DFT results

At the DFT-r2SCAN level, Sr₂MgNi₃Ge₄ [No. 115] shows a colour parameter L* of 76, a colour parameter a* of 3, a CIE 1976 b* coordinate of 17 and a chroma C* of 17.
At the DFT-r2SCAN level, GdPd₂Si [No. 62] shows a K0 of 132 GPa.
At the r²SCAN with HSE06's shift level, amorphous S₅₀Ge₃₁Se₁₉ (remark: a learned potential made the glass) shows an index of refraction at 1550 nm of 2.105.
At the DFT-r2SCAN level, NiPd₂Al₃ [No. 123] shows a ρλ figure of merit along the worst transport axis of 10.2 ×10⁻¹⁶ Ω m².
At the DFT-r2SCAN level, a Pb_Al center in amorphous Al₂₀La₂₀O₆₀ (avg. over sites) (remark: the same calculation in HSE06 failed its lab check; a learned potential made the glass) shows a donor level (0/+) above Ev of 1.43 eV, an acceptor level (-/0) above Ev of 1.19 eV and a transition level (-/+) above Ev of 1.31 eV.
According to HSE06+SOC, hole carriers in Ba₆Hf₅S₁₆ [No. 139] has a Seebeck coefficient at 900 K and a carrier concentration of 1e+18 cm⁻³ of 734 μV/K, a Seebeck coefficient at 900 K and a carrier concentration of 1e+19 cm⁻³ of 544 μV/K, a Seebeck coefficient at 900 K and a carrier concentration of 1e+20 cm⁻³ of 346 μV/K and a Seebeck coefficient at 900 K and a carrier concentration of 1e+21 cm⁻³ of 150 μV/K.
According to DFT-r2SCAN, InGa₃Al₄N₈ [No. 156] (uniaxial strain ∥ [0001]: +0.75%) has an electron band mass of 0.33 m_e.
According to r²SCAN+rVV10, ZrSnTe [No. 139] has a total magnetic moment per atom of 0.00 μB/atom.
At the DFT-HSE06 level, a (010)-oriented monoclinic Ba₂TiO₄ surface (top layer half a layer of Ba₂O₂, then Ba, 2 O, Ti, O, O, Ti, 2 O, Ba and Ba₂O₂, from the bulk band edges) shows a CBM depth below vacuum of -0.55 eV.
Experimentally, BaSrTi2O6 (alloy, Pm-3m) has a smallest direct gap of 3.96 eV (film, optical transmittance). At the G0W0 from r²SCAN level, BaSrTi₂O₆ [No. 123] (start: r²SCAN) shows a smallest direct quasiparticle gap from G0W0 on top of r2SCAN of 3.72 eV and an Eg,dir − Eg (G0W0 on r2SCAN) of 0.23 eV.
At the DFT-r2SCAN level, Mo2CoB2 [P4/mbm] shows a ρλ figure of merit along the worst transport axis of 15.9 ×10⁻¹⁶ Ω m².
At the r²SCAN+rVV10 level, C₁₄H₁₂MnN₂O₄S [No. 2] shows a mean Bader charge on nitrogen atoms of -1.34 e, a mean Bader charge on hydrogen atoms of 0.08 e, a mean Bader charge on manganese atoms of 1.57 e, a mean Bader charge on carbon atoms of 0.38 e, a mean Bader charge on oxygen atoms of -1.29 e and a mean Bader charge on sulfur atoms of 0.02 e.
At the r²SCAN with HSE06 band edges level, the interface between TiNi and 6H-SiC(0001̄) (remark: this method failed its lab check) shows an n-type Schottky barrier height of 0.73 eV and a p-type Schottky barrier height of 2.18 eV.
According to r²SCAN+U, DyNi(SO₄)(OH)₃ [No. 62] has an energy separation to the next valence band of the same spin of 0.00 eV.
According to r²SCAN+rVV10, the Zr-terminated CaZrO₃(010)–TiN(001) interface (remark: this method failed a lab check: a work of adhesion's change between two substrates) has an interfacial work of separation of 2.06 J/m^2 and a work of adhesion (capped at twice the metal surface energy) of 2.06 J/m^2.
At the DFT-r2SCAN level, BaCoSn₃ [No. 107] shows a K0 of 55 GPa.
According to DFT-r2SCAN, Re2SbO6 [C2/c] has a V/N of 12.1 Å^3/atom.
At the DFT-r2SCAN level, NbMn₂Rh₃ [No. 65] shows a mean Bader charge on niobium atoms of 1.40 e, a mean Bader charge on manganese atoms of 0.77 e and a mean Bader charge on rhodium atoms of -0.98 e.
At the DFT-HSE06 level, NiPd₃O₈ [No. 166] shows a calculated bandgap energy of 2.88 eV.
According to DFT-r2SCAN, LaMg2Pd9 [P4/mmm] has an unscreened Drude plasma energy of 4.04 eV, a lowest unscreened intraband plasma energy over electric-field directions of 3.81 eV, a ħω of the lowest plasmon of 8.78 eV, a percentage of solar radiation absorbed by an opaque slab of 43 %, a visible light transmittance of a 10 nm film of 24 % and a hyperbolic bandwidth of 0.00 eV.
At the r²SCAN+rVV10 level, the Si-terminated Ti₃SiC₂(0001)–Al₃Sc(111) interface shows an interfacial work of separation of 2.55 J/m^2, a work of adhesion (capped at twice the metal surface energy) of 2.55 J/m^2, a Young contact angle θY of 45.4 degrees and a film–substrate separation of 2.19 angstrom.
According to r²SCAN+rVV10, hexagonal LiAl₂(OH)₆Cl has a phonon cut-off frequency ν_max of 3715 cm-1, an average phonon frequency of 891 cm-1, a Debye temperature from the mean phonon frequency of 1709 K, a largest gap in the phonon spectrum of 2618 cm-1, a zero-point energy of 165.7 meV per atom and a gravimetric heat capacity at constant volume (298 K) of 1.11 kJ/(kg K).
According to DFT-r2SCAN, CuAlTeSe [No. 9] has a position of the strongest Raman peak of 163 cm-1, a percentage of the total Raman spectral area in the strongest line of 55, an absolute Raman scattering efficiency of the strongest line of 3100 ×10⁻⁹ per cm per sr, a sum of the scattering efficiencies of all Raman lines of 5600 ×10⁻⁹ per cm per sr and an average high-frequency dielectric constant ε∞ of 7.87.
Experiment gives C24H12 (P21/c) an optical gap of 2.8 eV (film, 100 nm, electron energy-loss spectroscopy). At the rVV10 level, C₂₄H₁₂ [No. 14] (at 2 GPa) shows a calculated bandgap energy of 2.09 eV.
At the optB86b-vdW level, YB₂C₂ [No. 127] shows a V/N of 10.1 Å^3/atom.
Experiment gives MnSb2O4 (P42/mbc) a density of 5.31 g/cm³ (Pb3O4 type, X-ray density). At the r²SCAN+U level, MnSb2O4 [P42/mbc] shows an energy above hull (E_hull) of 0.0 meV per atom, a theoretical density of 5.22 g cm⁻³ and an E_form (SOC) of -1.662 eV atom⁻¹.
According to DFT-r2SCAN, a (101)-oriented Ti₂OF₅ surface [No. 139] (top layer half a layer of F, then Ti) has an azimuthally averaged tensile surface stress of 0.0 N/m.
According to r²SCAN+rVV10, HoMg(110) (Pm3̄m) on CoSi(110) (P2₁3) has an interfacial work of separation of 3.09 J/m^2, a minimum distance across the interface d_min of 2.61 angstrom and a Φ(HoMg) − Φ(CoSi) of -1.33 eV.
According to r²SCAN+rVV10, amorphous Ga₀.₄₈In₀.₂₈Sn₀.₂₄O₁.₆₂ (remark: a learned potential made the glass) has an electronic dielectric constant of 4.10 and a static dielectric constant of 14.5.
At the DFT-r2SCAN level, YScTi2Ge2 [P4mm] shows a N(EF) of 0.32 per eV per atom.
According to DFT-HSE06, SrDySi4N7 [P63mc] (remark: 4f levels left out) has a calculated bandgap energy of 4.16 eV.
As measured, UBi2 (P4/nmm) has a volume of 29.33 Å³/atom (diffraction). At the r²SCAN+rVV10 level, UBi₂ [No. 129] shows a V/N of 30.4 Å^3/atom.